Simulation summary

We ran DFT (r2SCAN) on the sodium neptunium tin sulfide Na$_3$Np$_3$SnS$_8$ in R$\bar{3}$m and found that its μ_Np is 3.53 μB and its μ_Sn is 0.04 μB.
We ran hybrid DFT (HSE06) on LiV(HPO$_4$)$_2$ in P2$_1$2$_1$2 and found that its calculated direct band gap is 3.09 eV.
We ran r2SCAN+U on the magnesium manganese oxide Mg$_2$Mn$_3$O$_8$ in R$\bar{3}$m and found that its hole effective density of states (Nv) at 300 K is 2.5e+20 cm^-3, its spacing between the uppermost valence band and the next one of like spin is 0.00 eV and its splitting between the highest spin-up and highest spin-down valence states is 0.17 eV.
When Cu3Au12Zn in P4/mmm is calculated with DFT (r2SCAN), the number of 3d electrons per copper atom in filled states is 9.8, the barycentre of the filled part of the Cu 3d band referenced to the Fermi energy is -2.27 eV, the number of 5d electrons per gold atom in filled states is 9.8, the barycentre of the filled part of the Au 5d band referenced to the Fermi energy is -4.70 eV, the number of 3d electrons per zinc atom in filled states is 10 and the barycentre of the filled part of the Zn 3d band referenced to the Fermi energy is -7.90 eV.
We ran DFT (r2SCAN) on STO in P2$_1$/m (calculated at 300 K) and found that its lattice thermal conductivity κ$_L$ is 5.2 W/m-K, its lattice thermal conductivity without isotope scattering is 5.2 W/m-K, its lattice contribution to the thermal conductivity with 100 nm grains is 3.6 W/m-K, its lattice thermal diffusivity is 2.6 mm²/s, its constant-volume volumetric heat capacity ρc_v is 1.96 MJ/(m³ K) and its mode-heat-capacity-weighted average anharmonic linewidth as a percentage of frequency is 2.4. Measurements on SrTiO3 (Pm-3m) find a thermal conductivity of 10 W/(m K) (295 K).
When the rubidium sodium zinc fluoride Rb$_2$NaZnF$_6$ in Fm$\bar{3}$m is calculated with hybrid DFT (HSE06), the lowest ω$_{opt}$(Γ) (< 0 if imaginary) is -264.1 1/cm.
We ran DFT (r2SCAN) on Sr2Pd2Pb in C2/c and found that its cell volume per atom is 26.2 Å3/atom.
When Ta$_2$NbSe$_2$S$_4$ in Cm is calculated with r2SCAN+rVV10, the electric field gradient V$_{zz}$ at Ta is -17.5 ×10²¹ V/m², the asymmetry parameter of the electric field gradient at Ta is 0.10, the magnitude of the Ta quadrupole coupling constant is 1342 MHz, the highest ν$_{NQR}$(Ta) is 287 MHz, the electric field gradient V$_{zz}$ at Nb is -7.34 ×10²¹ V/m² and the asymmetry parameter of the electric field gradient at Nb is 0.09.
We ran r2SCAN+U on Tl4Mg3MnF12 in Im-3m and found that its distance between the nearest magnesium and fluorine atoms is 1.99 angstrom, its distance between the nearest manganese and fluorine atoms is 2.13 angstrom and its distance between the nearest thallium and fluorine atoms is 2.91 angstrom.
We ran DFT (r2SCAN) on intermetallic Zn$_5$Al in Amm2 and found that its cell volume per atom is 14.9 Å3/atom.
When y-yttrium pyrosilicate is calculated with DFT (r2SCAN), the √⟨u_a²⟩ of O at 298 K is 0.083 angstrom, the rms displacement of O along the b axis at 298 K is 0.084 angstrom and the root-mean-square displacement of oxygen along the c axis at 298 K is 0.084 angstrom.
When CuAu-ordered GaSb$_{0.5}$As$_{0.5}$ is calculated with r2SCAN+SOC (remark: The undoped crystal's own electrons and holes change the coefficient by 10 μV/K or more up to 10¹⁹ per cm³ at 600 K and up to 10¹⁹ at 900 K, and the second set's often at heavier doping and lower temperature too. Those values, of which some even have their sign reversed, hang on the gap, and on giving electrons and holes the same relaxation time. r2SCAN usually makes a gap too narrow. HSE06 gives these bands a gap of 0.47 eV), the Seebeck coefficient S of the undoped material at 300 K is -219 uV/K, the Seebeck coefficient S of the undoped material at 600 K is -150 uV/K and the Seebeck coefficient S of the undoped material at 900 K is -115 uV/K.
When Na3GdCl6 in R3 is calculated with r2SCAN+rVV10, the electric field gradient V$_{zz}$ at Gd is 0.65 ×10²¹ V/m², the asymmetry parameter of the electric field gradient at Gd is 0.00, the magnitude of the Gd quadrupole coupling constant is 20.1 MHz and the highest ν$_{NQR}$(Gd) is 10.0 MHz.
We ran DFT (r2SCAN) on the scandium niobium silicide ScNbSi$_2$ in P2/c and found that its bulk elastic modulus is 148 GPa.
When ZnO2 in Pa-3 (+1% uniaxial strain along [110]) is calculated with HSE06+BSE, the E$_B$ of the lowest-lying direct exciton is 1.316 eV, the optical gap (lowest bright exciton) is 3.197 eV, the 589 nm reflectivity is 10.31 % and the real part of the complex refractive index at 589 nm is 1.946.
We ran r2SCAN0 on α-rhodium(III) oxide and found that its enthalpy of formation is -1.08 eV per atom. In experiments on Rh2O3 (phase not stated), the formation enthalpy is -382.39 kJ/mol, or -0.79263 eV/atom (298 K).
We ran PBE0 on Si incorporated on the Hf sublattice neighboring Si incorporated on the Hf sublattice (Si$_{Hf}$–Si$_{Hf}$) in o-hafnia in Pca2$_1$ and found that its charge-state transition level (+1/0) referenced to the VBM is 1.48 eV and its charge-state transition level (0/-2) referenced to the VBM is 4.93 eV.
When intermetallic Sr$_2$ZnAl$_6$ in C2/m (in the unit cell of Ca$_2$ZnAl$_6$) is calculated with HISS, the calculated E$_{gap}$ is 0.00 eV.
When SbGa3NAs3 in Pm is calculated with MACE-MPA-0 (machine-learned potential) (remark: doubtful: it relaxed to a cell whose proportions differ from the given one's by over 8%), the lowest ω$_{opt}$(Γ) (< 0 if imaginary) is 38.43 1/cm.
We ran r2SCAN+rVV10 on the cesium thallium zinc chloride CsTlZnCl$_4$ in P2$_1$/m and found that its E$_{hull}$ is 0.0 meV/atom, its cohesive energy E$_c$ is 3.13 eV per atom, its ρ is 4.36 g/cm³ and its formation energy with SOC is -1.668 eV per atom.
We ran GFN1-xTB (tight binding) on PbSe2 in Pa-3 (+2.4% biaxial strain in the (111) plane) and found that its ΔE vs. the undeformed cell is 6.756 meV/atom and its mean in-plane stress σ$_∥$ (positive = tensile) is 1.726 GPa.
We ran DFT (r2SCAN) on intermetallic CaAgSn$_2$ in I4/mmm and found that its resistivity–mean free path product along the worst axis is 24.7 ×10⁻¹⁶ Ω m².
When the rubidium magnesium oxide Rb$_6$MgO$_4$ in P6$_3$mc is calculated with DFT (r2SCAN), the ΔE(VB1–VB2) is 0.08 eV.
When Hf$_2$Au in contact with InAlAs$_2$ (001) is calculated with DFT (r2SCAN), the specific interfacial energy is 0.29 J m⁻².
When the magnesium iridium silicide MgIr$_2$Si$_2$ in I4/mmm is calculated with DFT (r2SCAN), the Ir 5d projected DOS at the Fermi level (states/eV per Ir atom) is 0.22 and the Si 3p projected DOS at the Fermi level (states/eV per Si atom) is 0.19.
We ran DFT (r2SCAN) on the strontium vanadium antimonide Sr$_5$VSb$_4$ in R3 and found that its calculated E$_{gap}$ is 0.19 eV.
When the strontium ruthenium rhodium antimonide SrRuRhSb$_2$ in I$\bar{4}$m2 is calculated with DFT (r2SCAN), the abs. cross section per particle volume (small sphere in water, 400–700 nm) is 20 μm²/μm³ and the abs. cross section per particle volume (small sphere in water, 700–1350 nm) is 6.2 μm²/μm³.
We ran DFT-PBEsol on the (10$\bar{1}$0) surface plane of tantalum rhenium silicide TaReSi in P$\bar{6}$2m (slab thickness = 11.8 Å) and found that its workfunction is 4.64 eV.
When Mg on Ga's site in InGa7As8 in F-43m (site 4b at 0.5 0.5 0.5) is calculated with hybrid DFT (HSE06), the charge-state transition level (0/-1) referenced to the VBM is 0.03 eV and the charge-state transition level (0/-1) under the CBM is 1.02 eV.
We ran r2SCAN+rVV10 on Li$_2$Tl$_2$GeTe$_4$ in Fmm2 and found that its maximum acousto-optic figure of merit M$_2$ for longitudinal waves is 501.25 10⁻¹⁵ s³/kg, its maximum n⁷p²/(ρv) for Brillouin scattering is 3422.4 10⁻⁹ m² s/kg, its pressure coefficient of the mean refractive index is 83.35 10⁻³ per GPa and its highest photoelastic stress coefficient is 122.9 per TPa.
When intermetallic Sc$_5$Mg$_2$Pd$_2$Ga in P4/mbm is calculated with DFT (r2SCAN), the average Bader volume per Sc atom is 14.0 Å³, the average Bader volume per Mg atom is 17.3 Å³, the average Bader volume per Pd atom is 37.0 Å³ and the average Bader volume per Ga atom is 34.6 Å³.
We ran DFT (r2SCAN) on the lanthanum aluminum germanide La$_2$AlGe$_3$ in Pmm2 and found that its CIE 1976 lightness is 78, its a* value is 4, its CIE 1976 b* coordinate is 9 and its C*$_{ab}$ is 10.